Calculated properties

formula, symmetry, system, measured, method, remark, result
Hg2SnGeAs4, I-42m, -, -, PET-MAD-S 1.6 (machine-learned potential), -, volume 27.0 Å³/atom
monoclinic Fe5Pd7, "C2/m, No. 12", -, -, r2SCAN, -, density 10.13 g/cm³; energy above competing phases 35 meV/atom; cohesive energy 4.44 eV/atom; states at Fermi level 0.63 per eV per atom
rhombohedral ordered Hf0.5Ti0.5N, "R-3m, No. 166", -, -, PBEsol + spin-orbit coupling, -, electron phonon coupling lambda 0.69; three lowest branches share of lambda 29 %; superconducting temperature 7.8 K; superconducting temperature anisotropic 8.5 K; superconducting temperature by McMillan's formula 8.8 K; superconducting temperature by Allen and Dynes formula 9.1 K
rhombohedral GaInO4Zn, "R3m, No. 160", 2.5 GPa, "GaInO4Zn (R-3m) at ambient pressure: band gap 3.27 eV (powder, optical gap)", HSE06, -, calculated smallest direct gap 3.079 eV
monoclinic Mo3Se8Ta, "Pm, No. 6", -, -, r2SCAN-L, -, density of states within about 0.4 eV of the Fermi level 0.331 states/eV per atom
Mg2TiIr2, Cmmm, -, -, r2SCAN, -, reflectance (450 nm) 53 %; reflectance (550 nm) 58 %; reflectance (633 nm) 60 %; reflectance (650 nm) 60 %
Be2Si2As3P, C2, -, -, r2SCAN, -, field gradient Vzz (Be) -0.078 ×10²¹ V/m²; field gradient's asymmetry (Be) 0.26; quadrupole coupling size (Be) 0.100 MHz; highest NQR line (Be) 0.051 MHz; field gradient Vzz (Si) 0.22 ×10²¹ V/m²; field gradient's asymmetry (Si) 0.41
monoclinic Cl6GaNaZn2, "C2/c, No. 15", -, -, r2SCAN+rVV10, -, formation energy -1.41 eV/atom
orthorhombic Fe4Ga9Y11, "Cmmm, No. 65", -, -, r2SCAN, -, "electrons per atom (filled shells, Ga 4p) 2.3; band centre from the Fermi level (filled shells, Ga 4p) -1.99 eV"
tetragonal Ir6NbZr, "P4/mmm, No. 123", -, -, r2SCAN, "metallic, and in good metals electrons carry most of the heat", bulk over shear modulus 1.60; longitudinal sound speed 5.59 km/s; transverse sound speed 3.26 km/s; mean sound speed 3.62 km/s; Debye temperature 436 K; minimum lattice thermal conductivity 1.1 W/(m K)
FeMoO4, P2/c, -, -, r2SCAN+U, -, volume 11.2 Å³/atom
monoclinic MgMo2Se6W, "C2/c, No. 15", -, -, r2SCAN+rVV10, -, volume 20.4 Å³/atom
orthorhombic F11LaZr2(100) surface, "Ibam, No. 72", "2 F termination above ZrF, from the bulk band edges", -, r2SCAN, -, surface electron affinity 3.61 eV
DyGaO3, Pnma, at 600 K, -, r2SCAN, -, cubic forces at classical thermal displacements percent of harmonic 20; four phonon percent of heat carrying phonons scattering 12; tunnelling percent of conductivity 20
trigonal GeNi6Zr2, "P-3m1, No. 164", -, -, r2SCAN, -, nearest neighbours (Ni–Ge) 2.35 Å; nearest neighbours (Zr–Ni) 2.68 Å
monoclinic B2PtRh3, "Pm, No. 6", -, -, r2SCAN, -, elastic constant (C44) 52.8 GPa; elastic constant (C55) 62.8 GPa; elastic constant (C66) 138 GPa; elastic constant (C15) -1.7 GPa; elastic constant (C25) -4.4 GPa; elastic constant (C35) 0.7 GPa
Ba6PN2F3, C2/m, -, -, HSE06, -, electronic permittivity 4.86; refractive index 2.20; birefringence 0.242; reflectance below the gap 0.141; electronic polarisability 39.5 Å³ per formula unit
BaZn(CO3)F2, P63/m, Ba vacancy, -, HSE06, further charges may be stable, transition level above valence band (+1/-2) 0.80 eV; transition level below conduction band (+1/-2) 6.35 eV
tetragonal BInNa2S4, "I-4, No. 82", -, -, r2SCAN, -, volume 21.4 Å³/atom
FeAl6, Cmcm, at 300 K, -, r2SCAN, "metallic, and in good metals electrons carry most of the heat; the lattice part leaves out scattering by electrons, so may be too high", electronic thermal conductivity by Wiedemann Franz at 300 K 18 W/(m K); lattice thermal conductivity 4.2 W/(m K); isotopically pure lattice thermal conductivity 4.2 W/(m K); lattice thermal conductivity in 100 nm grains 3.4 W/(m K); lattice thermal diffusivity 1.7 mm²/s; isochoric heat capacity 2.47 MJ/(m³ K); heat capacity weighted anharmonic linewidth percent of frequency 2.6
monoclinic Ba3Bi2Sb4, "C2/m, No. 12", -, -, r2SCAN+rVV10, -, unscreened plasma energy of free electrons 2.55 eV; least unscreened plasma energy over polarisations 1.15 eV; lowest plasmon 10.89 eV; sunlight absorbed by an opaque piece 52 %; daylight through a 10 nm film 31 %; width of hyperbolic range 0.00 eV
hexagonal P3Sc4Te, "P63/mmc, No. 194", -, -, r2SCAN, -, width of hyperbolic range 0.24 eV; mean interband ε2 from 800 to 2500 nm 16
orthorhombic Mg2MnSe3, "Imm2, No. 44", -, -, r2SCAN+rVV10, -, bulk over shear modulus 3.23; longitudinal sound speed 4.48 km/s; transverse sound speed 2.09 km/s; mean sound speed 2.36 km/s; Debye temperature 238 K; minimum lattice thermal conductivity 0.55 W/(m K)
monoclinic Fe2O4V, "P21/m, No. 11", -, "Fe2O4V (spinel, Fd-3m): saturation moment per atom 0.103 μB (4.2 K)", r2SCAN+U, the magnetic order is undecided, net magnetic moment 0.71 μB/atom
orthorhombic CrI2O10Th, "P212121, No. 19", -, -, r2SCAN, -, distance to the next valence band 0.00 eV
monoclinic Au3Ge8La4Pt, "Cm, No. 8", -, -, PET-MAD-S 1.6 (machine-learned potential), -, volume 21.9 Å³/atom
monoclinic Pb5Se5Te, "C2/m, No. 12", -, -, vdW-DF-cx, -, density of states within about 0.4 eV of the Fermi level 0.625 states/eV per atom
La4Cu4O4SeS3, P4mm, -, -, r2SCAN, -, isochoric specific heat at 298 K 0.344 J/(g K)
monoclinic Ge13MnPSi17, "Pm, No. 6", -, -, r2SCAN shifted to the HSE06 gap, -, refractive index at long wavelengths 3.72; electronic permittivity 13.9; refractive index at 589 nm 4.22; birefringence at long wavelengths 0.218; birefringence at 589 nm 0.174; onset of direct absorption at 1 per μm 0.92 eV
trigonal F2GeN2Sr2, "P-3m1, No. 164", -, -, r2SCAN, -, lowest optical phonon at the zone centre (negative if imaginary) 69.13 cm⁻¹; mean electronic relative permittivity 3.074; long-wavelength refractive index (mean over directions) 1.753
monoclinic Ca2PaRh2, "C2/c, No. 15", -, -, r2SCAN, -, mean Bader basin volume (Ca) 15.9 Å³; mean Bader basin volume (Pa) 28.6 Å³; mean Bader basin volume (Rh) 32.6 Å³
monoclinic TeTl2, "C2/c, No. 15", -, formation enthalpy -19.2 kcal/mol (298 K), PBE+D3, -, formation energy -0.27 eV/atom